First-principles data

Sb2O3 (space group Pccn) by DFT-HSE06 => theoretical smallest direct band-gap energy E$_g$,dir 3.19 eV; vs experimental value: band gap 3.32 eV (powder, UV-Vis diffuse reflectance)
RhO$_2$H (space group #31), ISPIN = 1 by optB86b-vdW => theoretical smallest direct band-gap energy E$_g$,dir 1.33 eV
LaB$_3$O$_6$ (space group #9) by DFT-r2SCAN => theoretical smallest direct band-gap energy E$_g$,dir 5.28 eV
TlI7 (space group P4/mbm) by DFT-HSE06 => theoretical smallest direct band-gap energy E$_g$,dir 1.53 eV